Calculated properties

ErCrO4 [I4122, No. 98]
functional: r²SCAN+U
volume: 12.8 Å³/atom
expt.: ErCrO4 (I41/amd): volume = 12.89 Å³/atom (diffraction)

La4O4SeS2 [Amm2, No. 38]
functional: r2SCAN meta-GGA
volume: 20.6 Å³/atom

TiSnO [P3m1, No. 156], cell parameters taken from HfSnO
functional: r²SCAN+rVV10
density of states within about 0.2 eV of the Fermi level: 0.753 states/eV per atom
mean Fermi velocity: 2.990 10⁵ m/s

LiLa3MgO6 [R-3c, No. 167]
functional: r2SCAN meta-GGA
energy above competing phases: 39 meV/atom

SmMn(SeO3)2Cl [P-1, No. 2]
functional: r²SCAN+U
elastic constant (C11): 118 GPa
elastic constant (C12): 27.7 GPa
elastic constant (C13): 36.1 GPa
elastic constant (C22): 68.1 GPa
elastic constant (C23): 30.1 GPa
elastic constant (C33): 78.4 GPa

La3FeO7 [Cmcm, No. 63]
functional: r2SCAN meta-GGA
magnetic moment: 0.27 μB/atom

Sr2NiRh3 [R-3m, No. 166]
functional: r2SCAN meta-GGA
log moment slope with log volume: 11.0
hydrostatic bulk modulus: 105 GPa

SrIrPdGaSn [P4/nmm, No. 129]
functional: r2SCAN meta-GGA
electrons per atom (filled shells, Ir 5d): 8.3
band centre from the Fermi level (filled shells, Ir 5d): -2.43 eV
electrons per atom (filled shells, Pd 4d): 9.4
band centre from the Fermi level (filled shells, Pd 4d): -3.25 eV
electrons per atom (filled shells, Ga 4s): 1.3
band centre from the Fermi level (filled shells, Ga 4s): -6.75 eV

Na3Nd2ErTe6 [C2/m, No. 12]
functional: r²SCAN+rVV10
electron effective mass: 0.45 m_e

BaGa2Se4 [Cccm], Se vacancy, site 8l at 0.24 0.91 0, in the growth that favours it most
functional: r²SCAN+rVV10 with HSE06 band edges
formation energy with Fermi level in mid gap: 1.48 eV

MgHf2Zn2 [P4/mbm]
functional: r2SCAN meta-GGA
interband ε2 (0.5 eV): 40
interband ε2 (0.75 eV): 37
interband ε2 (1 eV): 37
interband ε2 (1.25 eV): 33
interband ε2 (1.5 eV): 26
interband ε2 (2 eV): 24

FeIr7(110) [Fm-3m, No. 225], outermost layer a half-occupied layer of Ir, subsurface FeIr3
functional: r2SCAN meta-GGA
tensile surface stress averaged over directions: 2.8 N/m